Computed values

Mn3Sr4O10 [Cmce], at 600 kelvin by r²SCAN+U => lattice contribution to the thermal conductivity parallel to a 1.7 W/(m K), lattice contribution to the b-axis thermal conductivity 0.99 W/(m K), c-axis lattice thermal conductivity 1.5 W/(m K)
NiAl(110)/CoSi(001) by r²SCAN+rVV10 => interfacial cleavage energy 3.03 J m⁻², effective work of adhesion min(W_sep, 2γ_metal) 3.03 J m⁻², angle of contact 59 degrees, interface distance d_int 1.90 Å
Ni2Sc3Si3 [Cmcm], Vac_Si×, 8f (0, 0.12, 0.04), under silicon-rich growth conditions by DFT (r2SCAN) => defect formation energy 2.92 eV
tetragonal zirconia, strained +2.25% in shear between [001] and [110] by hybrid DFT (HSE06) => mean nearest-neighbor separation 2.070 Å, shortest center-to-vertex distance in the Zr coordination polyhedron 2.070 Å, distance from zirconium to the furthest atom in its first coordination sphere 2.075 Å
stannite SnHgCu2Te4 by r²SCAN+rVV10 => CIELAB lightness L* 65, a* 1, color parameter b* -2, chroma (C*ab) 2
PdBa3As4 [Immm] by hybrid DFT (HSE06) (remark: doubtful) => calculated direct gap Eg,dir 0.392 eV
TiIr3(100)/InGa3N4(010) [wurtzite (11-20)] by r²SCAN+rVV10 with HSE06 band edges (remark: this method failed a lab check: a barrier's change between two metals on one substrate) => n-SBH 0.56 eV, p-SBH 1.63 eV
MgGa2TiO6 [Pna21] by DFT (r2SCAN) => volume per atom 10.3 Å³/atom
Mg3Hf2Ta2N8 [C2/m], (001) surface by DFT (r2SCAN) => specific surface energy 2.34 J m⁻²
Ag7V5 [C2/m] by DFT (PBEsol) => volume per atom 15.4 Å³/atom
SnK2I4 [Cmmm] by r²SCAN+rVV10 => hull distance 23 meV per atom, crystal binding energy relative to isolated atoms 2.76 eV per atom, mass density 3.59 g/cm³, heat of formation with spin-orbit effects included -1.155 eV per atom
bismuth tantalate [Cmc21] by DFT (r2SCAN) => volume per atom 13.9 Å³/atom; vs measured: BiTaO4 (Pnna): volume = 13.72 Å³/atom (diffraction)
Al2CuSc [Cmcm] by DFT (r2SCAN) => G 69.4 GPa, modulus of elasticity 171 GPa, Poisson's ratio ν 0.23, mass density 4.15 g/cm³, hydrostatic bulk modulus 105 GPa, Ranganathan–Ostoja-Starzewski anisotropy index 0.65
Na7Mg8CdOF23 [P1] by r²SCAN+rVV10 => magnetic moment per atom 0.00 Bohr magnetons per atom
Na4U3MoN8 [R-3m] by DFT (r2SCAN) => molybdenum electric field gradient (Vzz) -1.12 ×10²¹ V/m², EFG asymmetry (Mo) 0.83, absolute value of eQV_zz/h at the molybdenum nucleus 0.594 MHz, highest-frequency Mo NQR line 0.162 MHz
Al3GaNb2 [R-3m] by DFT (r2SCAN) => VRH shear modulus G 95.53 GPa, E_VRH 236.7 GPa, elastic tensor component C11 272.6 GPa, elastic tensor component C12 87.82 GPa, elastic tensor component C13 84.95 GPa, elastic tensor component C33 299.0 GPa